First-principles data

When GaP (P63mc) is measured, the band gap is 2.19 eV (nanostructure, film, 10 K, photoluminescence excitation).
Q: What does GW (G0W0 from PBE) give for wurtzite gallium(III) phosphide (P6₃mc)?
A: The calculated smallest direct gap is 1.891 eV.

Q: What does r²SCAN+rVV10 give for cation-ordered rock-salt lithium orthoniobate?
A: The highest vibration at Γ, without the longitudinal shift is 831 cm⁻¹, the scattering efficiency of the strongest Raman line between 120 and 400 cm⁻¹ is 65.8 10⁻⁹ per cm and steradian, the scattering efficiency of all the Raman lines between 120 and 400 cm⁻¹, longitudinal ones aside is 253.7 10⁻⁹ per cm and steradian and the share of the strongest Raman line between 120 and 400 cm⁻¹ in the spectrum's area is 10 %.